First-principles data

rhombohedral Ag4Pb in R-3m by DFT-r2SCAN → bulk modulus 74 GPa
cubic Ca2HgSi in Fm-3m by DFT-r2SCAN → bulk modulus 47 GPa
rhombohedral LaSc2Ag2Sn2 in R-3m by DFT-r2SCAN → bulk modulus 68 GPa
tetragonal RuCuCo2Al4 in I4/mmm by DFT-HSE06 → bulk modulus 187 GPa
orthorhombic MgYNO in Pca2_1 by SevenNet-0 (machine-learned potential) → bulk modulus 108 GPa
monoclinic C6H4BO2Br in C2/c by r2SCAN+rVV10 → bulk modulus 11 GPa
orthorhombic TiMoPtNi in Pmmm by PET-OMat-S (machine-learned potential) → bulk modulus 197 GPa
orthorhombic In2GaAlSb4 in Amm2 by PET-OMAD-S (machine-learned potential) → bulk modulus 44 GPa
orthorhombic CaHf2N3 in Pnma by DFT-r2SCAN → bulk modulus 209 GPa
rhombohedral Ti2FeB6 in R-3m by PET-OMat-S (machine-learned potential) → bulk modulus 240 GPa
rhombohedral gallium fluoride by PET-OMAD-S (machine-learned potential) → bulk modulus 36 GPa; vs expt.: bulk modulus 28 GPa (powder, angle-dispersive X-ray diffraction up to 10 GPa)
orthorhombic CoNi5 in Amm2 by DFT-r2SCAN → bulk modulus 223 GPa